Formula & Symmetry & System & experiment & Functional & Volume [Å³/atom] \\
\hline
Ca$_2$MgNi$_3$N$_3$ & Amm2 & - & - & r²SCAN & 14.3 \\
RbKSn$_2$F$_6$ & R3 & - & - & LDA & 18.1 \\
Nb4CoBe & C2 & - & - & r²SCAN & 15.1 \\
BiIrF$_6$ & R-3m & - & - & r²SCAN & 12.3 \\
MgMoN2 & P63/mmc & -2% biaxial strain in the (0001) plane & unstrained MgMoN2 (P63/mmc): volume 9.68 Å³/atom (298 K, diffraction) & PBE & 9.6 \\
YC6 & Pm-3m & - & - & PBEsol & 8.9 \\
KCdP & P4/nmm & - & - & HSEsol & 25.0 \\
Ca2AlTaO6 & P21/c & - & - & r²SCAN & 11.1 \\
MoFe$_2$Co$_2$Be$_{18}$ & Fd-3m & - & - & r²SCAN & 8.9 \\
AuCd & Fm-3m & - & AuCd (Pm-3m): volume 18.30 Å³/atom (diffraction) & r²SCAN & 21.8 \\
diamond-cubic germanium & Fd-3m & +1.5% (001) biaxial strain & unstrained Ge (Fd-3m): volume 22.63 Å³/atom (298 K, diffraction) & PBE & 24.5 \\
MnFeO$_2$ & I4$_1$/a & - & - & r2SCAN+U & 10.6 \\
LiThCu$_4$ & F-43m & - & - & PBE & 16.0 \\
CsOH·2H$_2$O & P4mm & - & CsH5O3 (Pca21): volume 11.31 Å³/atom (diffraction) & r²SCAN & 11.2 \\
LiAl(SeO$_3$)$_2$ & P3 & - & - & r²SCAN & 12.5 \\
SrEuBe2Si2 & P-3m1 & - & - & r²SCAN & 20.7 \\